ZnFe₄B₄ (space group Immm, no. 71); r2SCAN, from the Fermi surface; mean plasma energy ħω_p: 3.68 eV
Fe₂O₃ (space group Cmc2₁, no. 36); DFT-PBE; calculated min. direct gap: 1.35 eV [experiment: Fe2O3 (corundum, R-3c): smallest direct gap 2.58 eV (photoelectrochemical spectral response)]
Cu₂KSe₂ (space group I4/mmm, no. 139); rev-vdW-DF2; net spin moment: 0.0 μB per atom
FePb₂IF₆ (space group P321, no. 150); r2SCAN+U; D_calc: 5.50 g/cm3
WMoC (space group I41md); DFT-PBEsol; wavenumber of the lowest-lying optical phonon at the Brillouin zone centre (negative if imaginary): 128.8 cm-1; ab-plane electron-phonon resistivity at 300 K: 19.94 μΩ-cm; c-axis resistivity due to electron-phonon scattering at 300 K: 24.09 μΩ-cm; electron-phonon interaction constant lambda: 0.462; electron mean free path at 300 K: 5.923 nm
ZnCl₂ (space group Pnma, no. 62); DFT-r2SCAN; cell volume per atom: 21 Å^3/atom [experiment: ZnCl2 (P21/c): volume 25.33 Å³/atom (diffraction)]
CuY₂RbS₄ (space group Cmcm, no. 63); DFT-HSE06; cell volume per atom: 24 Å^3/atom
CoLi₂H₄ (space group I4/mmm, no. 139); anisotropic Eliashberg theory in PBEsol; Tc (aniso. Eliashberg): 0.0 K
RbFeC₂O₆ (space group R-3m, no. 166); DFT-HSE06; calculated min. direct gap: 2.93 eV; D_calc: 3.34 g/cm3
Y3Co13B2 (space group P6/mmm); DFT-r2SCAN; cell volume per atom: 13 Å^3/atom
Cs2NbOF5 (space group I4mm); DFT-r2SCAN; net spin moment: 0.0 μB per atom
layered CoLiO₂; DFT-r2SCAN; calculated Eg (direct): 1.892 eV
ScRh2Cu5Zn2 (space group P4/mmm); DFT-r2SCAN; D_calc: 8.85 g/cm3; energy of cohesion: 4.05 eV atom⁻¹; electronic DOS g(EF): 0.28 per eV per atom
Ta₂HfCN₂ (space group P3m1, no. 156); DFT-PBEsol; bulk modulus B: 321 GPa
Ge₂Sb₂Se₅ (space group P-3m1, no. 164), ultrathin sheet, 2 layers; DFT (LDA); energy of cleavage: 0.3 J/m2
cubic perovskite PaKO₃; r2SCAN+rVV10; wavenumber of the softest optical phonon: 110 cm-1; highest Γ-point phonon frequency including LO–TO splitting: 737 cm-1; ν(K) for oscillation in unison with its own images: 116 cm-1
ordered Cd₀.₅Zn₀.₅S (space group P-4m2, no. 115), -1.2% biaxial strain in the (001) plane; DFT-PBEsol (remark: without LO-TO splitting); highest Γ-point phonon frequency: 312 cm-1
fresnoite (TiBa₂Si₂O₈); DFT-r2SCAN; maximum thickness-extensional electromechanical coupling k_t²: 8.2 %; highest longitudinal piezoelectric charge constant: 18.2 pC/N; highest longitudinal piezoelectric stress constant: 1.06 C/m²; max. clamped-film piezoelectric constant e31,f: 1.09 C/m²; g33,max: 136.8 mV m/N; maximum energy harvesting figure of merit e31,f²/ε: 9.4 GPa
ordered SrHf₀.₅Zr₀.₅O₃ (space group I4/m, no. 87); DFT-PBE; D_calc: 6.38 g/cm3; E_hull (compound itself excluded from the hull): 9 meV per atom; energy of cohesion: 6.76 eV atom⁻¹
RbLiHfTe3 (space group P21/m); r2SCAN+rVV10; cell volume per atom: 32 Å^3/atom
Ca3BC2H (space group P4/mmm); DFT-HSE06; calculated Eg: 0.0 eV
HfGeSe (space group P4/nmm); PBEsol with the coupling to phonons; Sommerfeld constant γ: 1.19 mJ/(mol K²)
cubic KClO₄, gap: G0W0; the Bethe-Salpeter equation (on r2SCAN's bands); BSE binding energy of the lowest singlet exciton: 2.076 eV; energy of the first bright exciton relative to the lowest singlet exciton: 1001 meV; offset above S1 of the lowest singlet exciton that is not optically dark: 1001 meV; total oscillator strength f_tot of the first bright exciton: 3.32 per nm³; oscillator strength f of the lowest-energy bright exciton, maximized over light polarization: 3.3 per nm³; exciton singlet–triplet splitting: 729.4 meV
ScAuGe (space group P63mc); r2SCAN+rVV10; calculated Eg: 0.0 eV
BiOBr (space group Pnma, no. 62); r2SCAN+rVV10; cell volume per atom: 22 Å^3/atom [experiment: BiOBr (P4/nmm): volume 20.64 Å³/atom (diffraction)]
antifluorite Rh₂As, compare: elements; DFT-PBEsol; GGA-PBEsol atomic volume: 15.14 Å^3/atom; E_form at the PBEsol level: -0.464 eV atom⁻¹
Ga₃Ni₂ (space group P-3m1, no. 164); DFT-PBEsol; D(E) averaged from about 0.2 eV below to about 0.2 eV above EF: 0.273 states/eV per atom; isotropically averaged Drude plasma energy: 5.507 eV; basal-plane Drude plasma energy ħω_p: 5.903 eV; Drude plasma frequency for light polarized along c: 4.614 eV; ⟨ρλ⟩ (orientational average): 12.77 10⁻¹⁶ Ω m²; in-plane ρλ product: 11.25 10⁻¹⁶ Ω m²
MoSmBa₂O₆ (space group C2/m, no. 12); r2SCAN+U (remark: 4f moments left out); maximum on-site magnetic moment: 0.52 Bohr magnetons; magnetisation μ0M: 0.00 T; energetic preference for ferromagnetism over the lowest-lying alternative ordering: -14 meV per magnetic atom
RbCuCd4As2 (space group R-3m); DFT-PBE; net spin moment: 0.0 μB per atom
AuCs (space group Pm-3m, no. 221); HSE06@PBE; calculated Eg (direct): 1.544 eV
CrB2O4 (space group P21/c); r2SCAN+U; D_calc: 3.32 g/cm3; E_hull (compound itself excluded from the hull): 52 meV per atom
LiKSe (space group P4/nmm, no. 129), on the lattice of KLiTe; DFT-PBEsol; wavenumber of the lowest-lying optical phonon at the Brillouin zone centre (negative if imaginary): 62.98 cm-1